Calculated properties

| Formula | Symmetry | Case | lab value | Functional | Result |
|---|---|---|---|---|---|
| PtNbGe | Pnma | - | - | DFT (r2SCAN) | convex hull distance ΔE_hull 0.0 meV atom⁻¹; cohesive energy (E_coh) 5.91 eV atom⁻¹; electronic density of states at the Fermi level N(EF) 0.53 per eV per atom; Sommerfeld constant without mass enhancement 3.75 mJ/(mol K²); D_calc 12.45 g/cc; formation energy with SOC -0.570 eV atom⁻¹ |
| Zn2Ag3 | Immm | - | - | DFT (r2SCAN) | convex hull distance ΔE_hull 17 meV atom⁻¹; cohesive energy (E_coh) 2.34 eV atom⁻¹; electronic density of states at the Fermi level N(EF) 0.25 per eV per atom; Sommerfeld constant without mass enhancement 3.00 mJ/(mol K²); D_calc 9.50 g/cc |
| Cu2Rb3F6 | I4/mmm | - | - | DFT (r2SCAN) | convex hull distance ΔE_hull 87 meV atom⁻¹; cohesive energy (E_coh) 3.74 eV atom⁻¹; electronic density of states at the Fermi level N(EF) 0.18 per eV per atom; Sommerfeld constant without mass enhancement 4.6 mJ/(mol K²); D_calc 4.49 g/cc |
| NiSi (nickel monosilicide) | Pmmn | - | NiSi (Pnma): Sommerfeld coefficient 1.73 mJ/(mol K²) | PBEsol+DMFT | Sommerfeld coefficient γ 1.204 mJ/(mol K²) |
| (100) FeScGe surface | I4/mmm | d_slab = 7.8 Å | - | PBEsol+DMFT | Sommerfeld coefficient γ 20.481 mJ/(mol K²) |
| Pd3Sr2Sb2 | P2_1/c | - | - | r2SCAN+rVV10 | convex hull distance ΔE_hull 98 meV atom⁻¹; cohesive energy (E_coh) 4.07 eV atom⁻¹; electronic density of states at the Fermi level N(EF) 0.16 per eV per atom; Sommerfeld constant without mass enhancement 2.59 mJ/(mol K²); D_calc 6.97 g/cc; formation energy with SOC -0.810 eV atom⁻¹ |
| Al3ZnSc2 | R-3m | - | - | DFT (r2SCAN) | convex hull distance ΔE_hull 2 meV atom⁻¹; cohesive energy (E_coh) 3.89 eV atom⁻¹; electronic density of states at the Fermi level N(EF) 0.60 per eV per atom; Sommerfeld constant without mass enhancement 8.46 mJ/(mol K²); D_calc 3.72 g/cc |
| TaMgLaSrO6 | Pc | - | - | DFT (r2SCAN) | heat capacity at constant volume (50 K) 36 J/(mol K); heat capacity at constant volume (100 K) 89 J/(mol K); heat capacity at constant volume (200 K) 162 J/(mol K); heat capacity at constant volume (298 K) 198 J/(mol K); heat capacity at constant volume (600 K) 234 J/(mol K); heat capacity at constant volume (1000 K) 243 J/(mol K) |
| In4RuCa | Pmma | - | - | DFT (r2SCAN) | convex hull distance ΔE_hull 70 meV atom⁻¹; cohesive energy (E_coh) 3.33 eV atom⁻¹; electronic density of states at the Fermi level N(EF) 0.58 per eV per atom; Sommerfeld constant without mass enhancement 8.22 mJ/(mol K²); D_calc 7.15 g/cc |
| Mn2SiGe | P21 | -1.6% biaxial strain in the (001) plane | - | PBEsol+DMFT | Sommerfeld coefficient γ 23.976 mJ/(mol K²) |
| CaTi2O4 | Cmcm | - | - | PBEsol+DMFT | Sommerfeld coefficient γ 10.451 mJ/(mol K²) |
| HfCuAl | P-62m | - | - | DFT (r2SCAN) | convex hull distance ΔE_hull 0.0 meV atom⁻¹; cohesive energy (E_coh) 5.06 eV atom⁻¹; electronic density of states at the Fermi level N(EF) 0.28 per eV per atom; Sommerfeld constant without mass enhancement 1.98 mJ/(mol K²); D_calc 9.28 g/cc; formation energy with SOC -0.442 eV atom⁻¹ |
| PdNi3TiZr2As4 | Pm | - | - | DFT (r2SCAN) | convex hull distance ΔE_hull 53 meV atom⁻¹; cohesive energy (E_coh) 4.95 eV atom⁻¹; electronic density of states at the Fermi level N(EF) 0.17 per eV per atom; Sommerfeld constant without mass enhancement 4.5 mJ/(mol K²); D_calc 7.54 g/cc |
| AlNb4N3 | P6_3/mmc | - | - | PBEsol+DMFT | Sommerfeld coefficient γ 7.576 mJ/(mol K²) |
| RuMn3La4Si4 | P-4m2 | - | - | DFT (r2SCAN) | convex hull distance ΔE_hull 25 meV atom⁻¹; cohesive energy (E_coh) 4.84 eV atom⁻¹; electronic density of states at the Fermi level N(EF) 0.54 per eV per atom; Sommerfeld constant without mass enhancement 15.4 mJ/(mol K²); D_calc 5.94 g/cc |
| AlCuNi2 | I4/mmm | - | - | DFT (r2SCAN) | convex hull distance ΔE_hull 8 meV atom⁻¹; cohesive energy (E_coh) 4.58 eV atom⁻¹; electronic density of states at the Fermi level N(EF) 0.29 per eV per atom; Sommerfeld constant without mass enhancement 2.76 mJ/(mol K²); D_calc 7.67 g/cc |
| Ru2SnGe | P4/mmm | - | - | DFT (r2SCAN) | convex hull distance ΔE_hull 92 meV atom⁻¹; cohesive energy (E_coh) 5.04 eV atom⁻¹; electronic density of states at the Fermi level N(EF) 0.19 per eV per atom; Sommerfeld constant without mass enhancement 1.80 mJ/(mol K²); D_calc 10.83 g/cc; formation energy with SOC -0.103 eV atom⁻¹ |
| V2Se | P4/nmm | - | - | PBEsol+DMFT | Sommerfeld coefficient γ 7.278 mJ/(mol K²) |
| In5Rh2La | Immm | - | - | DFT (r2SCAN) | convex hull distance ΔE_hull 51 meV atom⁻¹; cohesive energy (E_coh) 3.90 eV atom⁻¹; electronic density of states at the Fermi level N(EF) 0.45 per eV per atom; Sommerfeld constant without mass enhancement 8.56 mJ/(mol K²); D_calc 8.45 g/cc |
| YNbSi | I4/mmm | - | - | PBEsol+DMFT | Sommerfeld coefficient γ 10.617 mJ/(mol K²) |
| PdIr2Zr | P4/mmm | - | - | DFT (r2SCAN) | convex hull distance ΔE_hull 88 meV atom⁻¹; cohesive energy (E_coh) 6.74 eV atom⁻¹; electronic density of states at the Fermi level N(EF) 0.61 per eV per atom; Sommerfeld constant without mass enhancement 5.72 mJ/(mol K²); D_calc 15.49 g/cc; formation energy with SOC -0.724 eV atom⁻¹ |
| TaSc5 | Amm2 | - | - | DFT (r2SCAN) | convex hull distance ΔE_hull 108 meV atom⁻¹; cohesive energy (E_coh) 4.58 eV atom⁻¹; electronic density of states at the Fermi level N(EF) 0.99 per eV per atom; Sommerfeld constant without mass enhancement 13.98 mJ/(mol K²); D_calc 4.87 g/cc; formation energy with SOC 0.104 eV atom⁻¹ |
| RuIr | P4/mmm | - | - | DFT (PBEsol) | minimum optical phonon frequency ω_min at the Γ point (imaginary modes negative) 158.5 cm-1; linear CTE α_avg (300 K) 6.378 ppm/°C; CTE perpendicular to c at room temperature 6.038 ppm/°C; linear expansion coefficient α∥c at room temperature 7.057 ppm/°C; Grüneisen parameter at room temperature 2.408; heat capacity at constant pressure (300 K) 49.10 J/(mol K) |
| La3CTe2 | C2/c | - | - | r2SCAN+rVV10 | convex hull distance ΔE_hull 90 meV atom⁻¹; cohesive energy (E_coh) 5.49 eV atom⁻¹; electronic density of states at the Fermi level N(EF) 0.43 per eV per atom; Sommerfeld constant without mass enhancement 6.12 mJ/(mol K²); D_calc 6.38 g/cc; formation energy with SOC -1.251 eV atom⁻¹ |